Values from experiment

composition & method & unit cell volume [Å³] \\
\hline
RhSn (FeSi type (B20), P213, 8 atoms per cell) & experiment & 135.2 \\
AgCNO (trigonal, R-3, hexagonal axes, 72 atoms per cell, single crystal, X-ray diffraction) & experiment & 1180 \\
Cd2H6C6IN9 (Pnma, 96 atoms per cell, 90 K, diffraction) & experiment & 1517 \\
CdIn2S4 (Fd-3m, 56 atoms per cell) & experiment & 1267 \\
SiC (3C, F-43m, 8 atoms per cell) & experiment & 82.71 \\
In2Mo6Te6 (Tl2Mo6Se6 type, P63/m, 14 atoms per cell, powder, X-ray diffraction) & experiment & 345.7 \\
Cr2N (ε-Cr2N, hcp Cr with ordered N, P-31m, 9 atoms per cell, N-rich phase boundary, superstructure cell) & experiment & 89.59 \\
Na2CaVP2O9 (Pnma, 60 atoms per cell, diffraction) & experiment & 693.8 \\
CeCo4B4 (P42/nmc, Z = 2, diffraction) & experiment & 180.8 \\
Ga2Sm3 (Ga2Gd3 type, I4/mcm, 80 atoms per cell) & experiment & 2081 \\
LaCoO3 (R-3c, hexagonal axes, 30 atoms per cell, powder XRD) & experiment & 336 \\
Nb2C (Mo2C type, pseudohexagonal, P-3m1, 3 atoms per cell) & experiment & 42.15 \\
CaGa2 (C32, P6/mmm, 3 atoms per cell) & experiment & 70.1 \\
Li3H24RuCl6O12 (R-3c, hexagonal axes, Z = 6, diffraction) & experiment & 2860 \\
U2O2Te (tetragonal, I4/mmm, Z = 2) & experiment & 197.4 \\
TiO (Fm-3m, 8 atoms per cell, powder) & experiment & 72.88 \\
Au2Pb (fcc, Fd-3m, Z = 8) & experiment & 496.8 \\
C4H3O2N2I (P21, Z = 2, 298 K, diffraction) & experiment & 310.2 \\
C8H8Cl2CoN4 (I4122, 92 atoms per cell, 293 K, diffraction) & experiment & 1097 \\
BaSbTe3 (P212121, 40 atoms per cell, diffraction) & experiment & 1420 \\
SmHgPd (P-62m, Z = 3, diffraction) & experiment & 195.6 \\
GaAs (zincblende, F-43m, Z = 4) & experiment & 180.3 \\
TiN (NaCl type (B1), Fm-3m, 8 atoms per cell) & experiment & 75.42 \\
YFe2B2 (CeAl2Ga2 type, I4/mmm, 10 atoms per cell) & experiment & 120.1 \\